Task: estimate the r²SCAN result for titanium (Fm3̄m).
Answer: cell volume per atom 17.4 Å3/atom
Measurements on Ti (P63/mmc) find a volume of 17.66 Å³/atom (diffraction).

Task: estimate the PBE result for sodium hexachlorotitanate(III) (P2₁/c).
Answer: cell volume per atom 23.9 Å3/atom